With MS-B86bl, we obtain for Cu3Au-type Pt3Cr a V/N of 14.4 A^3/atom. Measurements on it find a volume of 14.52 Å³/atom (diffraction).
Calculations on β-MoZnO4 with r²SCANh yield a V/N of 10.8 A^3/atom. In the lab, MoZnO4 (P-1) shows a volume of 14.27 Å³/atom (diffraction).